formula	symmetry	case	functional	result	measured
Mo2AlRh	Cmmm	-	PET-OMat-S (machine-learned potential)	lowest Γ-point phonon frequency excluding acoustic modes (imaginary reported as negative) 48.26 cm-1	-
cubic BN	F-43m	+2% uniaxial strain along [001]	r²SCAN+D3(BJ)	lowest Γ-point phonon frequency excluding acoustic modes (imaginary reported as negative) 1024 cm-1; ⟨ε∞⟩ 4.463; directionally averaged long-wavelength refractive index 2.113; optical anisotropy Δn (ne − no) 0.025	unstrained BN (cubic (zincblende), F-43m): refractive index 2.117 (at 589 nm, 300 K); unstrained BN (hexagonal layered (hBN), P63/mmc): size of the birefringence 0.9 (single crystal, at 250 nm, optically negative, imaging spectroscopic ellipsometry); unstrained BN (zincblende, F-43m): electronic permittivity 4.5
triclinic AuSeCl	P-1	-	PET-OMat-S+D3(BJ) (machine-learned potential)	lowest Γ-point phonon frequency excluding acoustic modes (imaginary reported as negative) 48.31 cm-1	-
BiSBr	P21/m	-0.8% biaxial strain in the (100) plane	r²SCAN+D3(BJ)	lowest Γ-point phonon frequency excluding acoustic modes (imaginary reported as negative) 39.59 cm-1	-
monoclinic ordered BaCaSi0.5Ge0.5Se4	Pm	-	r2SCAN	lowest Γ-point phonon frequency excluding acoustic modes (imaginary reported as negative) -49.70 cm-1	-
hexagonal Lu2N	P63mc	-	PET-OMat-S (machine-learned potential)	lowest Γ-point phonon frequency excluding acoustic modes (imaginary reported as negative) 23.11 cm-1	-
orthorhombic Cu2GeS3	Imm2	-	HSEsol	lowest Γ-point phonon frequency excluding acoustic modes (imaginary reported as negative) 70.70 cm-1	-
trigonal Ni3Ti2ZrSi3	P3m1	+3% biaxial strain in the (0001) plane	PBEsol	lowest Γ-point phonon frequency excluding acoustic modes (imaginary reported as negative) 113.1 cm-1	-
hexagonal Al3CoSc3Ge2	P-62m	+1.5% biaxial strain in the (10-10) plane	r2SCAN	lowest Γ-point phonon frequency excluding acoustic modes (imaginary reported as negative) 168.5 cm-1	-
CdLa2SiO6	R-3	-	SevenNet-l3i5 (machine-learned potential)	lowest Γ-point phonon frequency excluding acoustic modes (imaginary reported as negative) 103.8 cm-1	-
Cd2CoSn	P63/mmc	-	r2SCAN	lowest Γ-point phonon frequency excluding acoustic modes (imaginary reported as negative) 61.05 cm-1	-
tetragonal TaAs	I41md	+0.5% uniaxial strain along [001]	SevenNet-0+D3(BJ) (machine-learned potential)	lowest Γ-point phonon frequency excluding acoustic modes (imaginary reported as negative) 83.94 cm-1	-
rhombohedral VNb3C2N2	R-3m	-	PET-OMat-S (machine-learned potential)	lowest Γ-point phonon frequency excluding acoustic modes (imaginary reported as negative) -91.26 cm-1	-
Cd2STe	Pmn21	-	PBEsol	lowest Γ-point phonon frequency excluding acoustic modes (imaginary reported as negative) 31.60 cm-1	-
TaIr2Cu	I4/mmm	+1.6% biaxial strain in the (001) plane	PET-MAD-S 1.6 (machine-learned potential)	lowest Γ-point phonon frequency excluding acoustic modes (imaginary reported as negative) 132.9 cm-1	-
GaAl2N3	I-4m2	-	PBEsol	lowest Γ-point phonon frequency excluding acoustic modes (imaginary reported as negative) 210.6 cm-1; mean phonon thermal conductivity κph at a temperature of 300 K 118.8 W/m·K; κL (⊥ c, 300 K) 142.3 W/m·K; average κL at 300 K (isotopically pure) 124.3 W/m·K	-
orthorhombic SnMg4S5	Immm	-	PBEsol	lowest Γ-point phonon frequency excluding acoustic modes (imaginary reported as negative) 83.68 cm-1	-
monoclinic BiScS2	C2/c	-0.8% uniaxial strain along [010]	PBEsol	lowest Γ-point phonon frequency excluding acoustic modes (imaginary reported as negative) 35.89 cm-1	-
tetragonal Ni2PtSi3	P4/mmm	-	BEEF-vdW	lowest Γ-point phonon frequency excluding acoustic modes (imaginary reported as negative) 31.09 cm-1	-
hexagonal GaYCO	P63mc	-	SevenNet-l3i5 (machine-learned potential)	lowest Γ-point phonon frequency excluding acoustic modes (imaginary reported as negative) 83.72 cm-1	-
tetragonal PtRu2Nb	P4/mmm	-	PBEsol	lowest Γ-point phonon frequency excluding acoustic modes (imaginary reported as negative) 134.8 cm-1	-
tetragonal Pb2FrF5	I4/mmm	-	HSE06	lowest Γ-point phonon frequency excluding acoustic modes (imaginary reported as negative) 45.70 cm-1	-
trigonal Ga2CrS4	P-3m1	-1.5% biaxial strain in the (0001) plane	rVV10	lowest Γ-point phonon frequency excluding acoustic modes (imaginary reported as negative) 43.29 cm-1	-
rhombohedral AuSr2As	R3m	-	MACE-MPA-0 (machine-learned potential)	lowest Γ-point phonon frequency excluding acoustic modes (imaginary reported as negative) 47.35 cm-1	-